Computed values

1. C5H5BClNO2 (P21/c): r2SCAN+rVV10 theoretical energy gap 4.12 eV
2. TiNbMo₂O₆ (R3), 10 GPa: DFT (PBEsol) theoretical energy gap 0.00 eV
3. Sr₂Cu₂GaGe₃ (Amm2): DFT (PBEsol) theoretical energy gap 0.00 eV
4. Mg4IrAuIn2 (P-6m2): HSE06 hybrid DFT theoretical energy gap 0.00 eV
5. KBa₅BiZn₃Ge₅O₂₁ (P2): HSE06 hybrid DFT theoretical energy gap 2.64 eV
6. NaTbTe₂ (R3̄m): HSE06 hybrid DFT theoretical energy gap 1.73 eV
7. Rb₂LiYBr₆ elpasolite: HSE06 hybrid DFT theoretical energy gap 5.28 eV
8. NaFeBr₃ (Ama2): r2SCAN+U+rVV10 theoretical energy gap 2.92 eV
9. MgZrF6 (C2/m): HSE06 hybrid DFT theoretical energy gap 9.15 eV
10. KCeMgBr6 (P-31c): HSE06 hybrid DFT theoretical energy gap 4.81 eV
11. BaAlGeH (P3m1), ε_[0001] = +1.5%, uniaxial: DFT-LDA theoretical energy gap 0.68 eV
12. SnGe₂C₃Si₂ (P1), +2.4% (001) biaxial strain: HSE06 hybrid DFT theoretical energy gap 0.53 eV
13. Mg₇Se₂Te₅ (R3m), shear strain of +1.8% between the [112̄0] and [0001] directions: CAM-B3LYP (remark: doubtful: the k-mesh, or the interpolation on it, may be too coarse) theoretical energy gap 7.73 eV
14. CrNiIr₂ (I4/mmm): r2SCAN meta-GGA theoretical energy gap 0.00 eV
15. Cs₂NpO₂(SO₄)₂ (P2₁/c): HSE06 hybrid DFT theoretical energy gap 3.45 eV
16. Sr₆MgAu₂ (Immm): r2SCAN meta-GGA theoretical energy gap 0.00 eV
17. As₂S₅ (Fdd2): r2SCAN+rVV10 theoretical energy gap 2.29 eV [lab value: As2S5 (amorphous): optical gap 2.2 eV (optical absorption edge)]
18. Ga₄As₂O₉ (Pbam): HSE06 hybrid DFT theoretical energy gap 4.90 eV
19. CaLuCuSeS₂ (Cmcm): r2SCAN meta-GGA theoretical energy gap 1.48 eV
20. Ru₂Pd₄NiPtGe₄ (I4̄2m): r2SCAN+rVV10 theoretical energy gap 0.00 eV
21. Hf₄SnS₆Se₄ (P3m1), 0.5 GPa: r2SCANh theoretical energy gap 1.35 eV
22. CaB₂C₂ (P4/mbm): DFT (PBEsol) theoretical energy gap 0.00 eV
23. HgCdSeS (R3m): HSE06 hybrid DFT theoretical energy gap 0.74 eV
24. ordered Mg₀.₄Cd₀.₆Te (I4̄m2): WC theoretical energy gap 1.38 eV [lab value: Mg0.4Cd0.6Te (alloy, F-43m): band gap 2.35 eV (film, 5 K)]
25. Sr4Pd3Pt (Pmm2): r2SCAN meta-GGA theoretical energy gap 0.00 eV
26. NiPt₂S₄ (Fd3̄m): r2SCAN meta-GGA theoretical energy gap 0.19 eV
27. La₂Cu₂Sn (Cmmm): r2SCAN meta-GGA theoretical energy gap 0.00 eV
28. Li₃Mg₂US₆ (C2/m): HSE06 hybrid DFT theoretical energy gap 2.82 eV
29. sanmartinite (ZnWO₄): DD-RSH-CAM with spin-orbit coupling theoretical energy gap 5.48 eV
30. TlVPS5 (C2/m): HSE06 hybrid DFT theoretical energy gap 1.37 eV
31. MgGe3Br8 (R-3m): r2SCAN+rVV10 theoretical energy gap 2.70 eV
32. LaPd3Sn (Imma): HSE06 hybrid DFT theoretical energy gap 0.00 eV